Calculated properties

We ran PBEsol+DMFT on Heusler ScNi2Sn and found that its Sommerfeld coefficient is 7.020 mJ/(mol K²).
We ran DFT (r2SCAN) on orthorhombic Ti2Zn3Ga3 (Pmmm, orthorhombic) and found that its ΔE_hull is 0.0 meV/atom, its cohesive energy E_c is 3.19 eV/atom, its Fermi-level density of states is 0.31 per eV per atom, its bare Sommerfeld coefficient is 5.84 mJ/(mol K²) and its calculated density is 7.06 g cm⁻³.
We ran DFT-PBEsol on trigonal SnSi5 (P3m1, trigonal) and found that its lowest optical phonon frequency at Γ (imaginary shown as negative) is 65.88 cm^-1, its mean linear thermal expansivity at 300 K is 2.517 10⁻⁶/K, its basal-plane linear expansion coefficient α_⊥ at 300 K is 2.353 10⁻⁶/K, its α_c at 300 K is 2.846 10⁻⁶/K, its Grüneisen constant γ at 300 K is 0.383 and its molar heat capacity at constant pressure and 300 K is 125.64 J/(mol K).
When orthorhombic Ca3PdGe3 (Cmcm, orthorhombic) is calculated with DFT (r2SCAN), the ΔE_hull is 40 meV/atom, the cohesive energy E_c is 3.89 eV/atom, the Fermi-level density of states is 0.34 per eV per atom, the bare Sommerfeld coefficient is 5.60 mJ/(mol K²) and the calculated density is 4.70 g cm⁻³.
We ran DFT (r2SCAN) on tetragonal NiRh4ZnAl2 (P4/mmm, tetragonal) and found that its ΔE_hull is 24 meV/atom, its cohesive energy E_c is 5.10 eV/atom, its Fermi-level density of states is 0.35 per eV per atom, its bare Sommerfeld coefficient is 6.64 mJ/(mol K²) and its calculated density is 9.38 g cm⁻³.
We ran DFT (r2SCAN) on rhombohedral ordered In1.5Al0.5O3 (R-3, rhombohedral) and found that its vibrational entropy at 50 K is 4.5 J/(mol K), its vibrational entropy at 100 K is 19.5 J/(mol K), its vibrational entropy at 200 K is 56.5 J/(mol K), its vibrational entropy at 298 K is 90.0 J/(mol K), its vibrational entropy at 600 K is 165.0 J/(mol K) and its vibrational entropy at 1000 K is 225.5 J/(mol K).
When tetragonal La3Y4 (I4/mmm, tetragonal) is calculated with DFT (r2SCAN), the ΔE_hull is 26 meV/atom, the cohesive energy E_c is 4.01 eV/atom, the Fermi-level density of states is 0.95 per eV per atom, the bare Sommerfeld coefficient is 15.68 mJ/(mol K²) and the calculated density is 5.13 g cm⁻³.
We ran DFT (r2SCAN) on LaAu3Ga2 (C2/m) and found that its ΔE_hull is 12 meV/atom, its cohesive energy E_c is 3.96 eV/atom, its Fermi-level density of states is 0.43 per eV per atom, its bare Sommerfeld coefficient is 6.06 mJ/(mol K²), its calculated density is 11.77 g cm⁻³ and its E_form (SOC) is -0.662 eV/atom.
When rhombohedral SrMg2Ag4Zn (R-3m, rhombohedral) is calculated with DFT (r2SCAN), the ΔE_hull is 96 meV/atom, the cohesive energy E_c is 2.41 eV/atom, the Fermi-level density of states is 0.34 per eV per atom, the bare Sommerfeld coefficient is 6.32 mJ/(mol K²) and the calculated density is 6.15 g cm⁻³.
We ran PBEsol+DMFT on hexagonal Ni3Sn and found that its Sommerfeld coefficient is 6.940 mJ/(mol K²). Measurements on it find a Sommerfeld coefficient of 9 mJ/(mol K²) (from the heat capacity, on a polycrystal).
We ran DFT (r2SCAN) on Cu7In3 with 2 of 12 In atoms replaced by Al and found that its relative volume of formation is -8.62 %, its enthalpy of formation from the elements is -0.0628 eV/atom and its energy relative to the lowest-energy decomposition products is 0.0074 eV/atom.
When orthorhombic KNb3O8 (Cmcm, orthorhombic) is calculated with DFT (r2SCAN), the constant-volume heat capacity at 50 K is 41 J/(mol K), the constant-volume heat capacity at 100 K is 106 J/(mol K), the constant-volume heat capacity at 200 K is 187 J/(mol K), the constant-volume heat capacity at 298 K is 228 J/(mol K), the constant-volume heat capacity at 600 K is 275 J/(mol K) and the constant-volume heat capacity at 1000 K is 290 J/(mol K).